Task: estimate the GGA-PBEsol result for AlBaGeH in P3m1 ((0001) in-plane biaxial strain of -2%).
Answer: Voigt–Reuss–Hill shear modulus 41.24 GPa, polycrystalline Young's modulus (Hill) 100.0 GPa, elastic stiffness coefficient c11 143.6 GPa, elastic stiffness coefficient c12 40.23 GPa and elastic stiffness coefficient c13 29.65 GPa

Q: What does GGA-PBEsol give for rock-salt NaBr in Fm-3m?
A: The Voigt–Reuss–Hill shear modulus is 12.20 GPa, the polycrystalline Young's modulus (Hill) is 30.81 GPa, the elastic stiffness coefficient c11 is 45.96 GPa, the elastic stiffness coefficient c12 is 9.55 GPa and the elastic stiffness coefficient c44 is 9.28 GPa.
Experimentally, it has a shear modulus of 11.6 GPa, a Young's modulus of 29 GPa, a C11 of 39.7 GPa (300 K), a C12 of 9.9 GPa and a C44 of 9.7 GPa (rock-salt, single crystal, 293 K).

Q: What does PET-OMat-S (machine-learned potential) give for Co₄Si₄TiV₃ in Pm?
A: The Voigt–Reuss–Hill shear modulus is 102.0 GPa, the polycrystalline Young's modulus (Hill) is 260.7 GPa, the Poisson's ratio (Voigt–Reuss–Hill average) is 0.278, the longitudinal sound speed in the polycrystalline material is 7.324 km s⁻¹, the transverse acoustic velocity v_T in polycrystalline form is 4.064 km s⁻¹ and the elastic-constant Debye temperature T_D is 583.9 K.

Q: What does PET-OMAD-S (machine-learned potential) give for rock-salt SnTe in Fm3̄m?
A: The Voigt–Reuss–Hill shear modulus is 21.67 GPa, the polycrystalline Young's modulus (Hill) is 55.76 GPa, the elastic stiffness coefficient c11 is 123.2 GPa, the elastic stiffness coefficient c12 is 3.70 GPa, the elastic stiffness coefficient c44 is 9.21 GPa and the maximum phonon frequency at Γ (simulation cell) is 77.02 cm-1.
As measured, it has a shear modulus of 20.8 GPa (isotropic average of measured elastic constants), a Young's modulus of 51.2 GPa (ultrasonic pulse echo), a C11 of 112.5 GPa (298 K), a C12 of 2.1 GPa (cubic, 293 K) and a C44 of 9.7 GPa (single crystal).

Task: estimate the GGA-PBEsol result for antifluorite K₂Se in Fm3̄m.
Answer: Voigt–Reuss–Hill shear modulus 8.74 GPa, polycrystalline Young's modulus (Hill) 22.51 GPa, elastic stiffness coefficient c11 31.05 GPa, elastic stiffness coefficient c12 10.99 GPa and elastic stiffness coefficient c44 7.97 GPa

Task: estimate the DFT-LDA result for cubic F₃KZn.
Answer: Voigt–Reuss–Hill shear modulus 40.94 GPa, polycrystalline Young's modulus (Hill) 107.6 GPa, elastic stiffness coefficient c11 166.9 GPa, elastic stiffness coefficient c12 61.59 GPa and elastic stiffness coefficient c44 34.57 GPa
In experiments on F3KZn (Pm-3m), the shear modulus is 39.2 GPa (perovskite, 295 K, Hill average of measured single-crystal constants, ultrasonic pulse), the C11 is 134.5 GPa, the C12 is 52.7 GPa and the C44 is 38.1 GPa.

Q: What does PET-OMat-S (machine-learned potential) give for CdCo₄O₅ in I4̄m2?
A: The Voigt–Reuss–Hill shear modulus is 26.95 GPa, the polycrystalline Young's modulus (Hill) is 75.07 GPa, the elastic stiffness coefficient c11 is 177.3 GPa, the elastic stiffness coefficient c12 is 76.72 GPa, the elastic stiffness coefficient c13 is 108.7 GPa and the elastic stiffness coefficient c33 is 119.4 GPa.

Task: estimate the DFT-LDA result for LaNb₂O₈Sc in C2.
Answer: Voigt–Reuss–Hill shear modulus 57.94 GPa, polycrystalline Young's modulus (Hill) 155.8 GPa, Poisson's ratio (Voigt–Reuss–Hill average) 0.344, longitudinal sound speed in the polycrystalline material 6.474 km s⁻¹, transverse acoustic velocity v_T in polycrystalline form 3.155 km s⁻¹ and elastic-constant Debye temperature T_D 463.1 K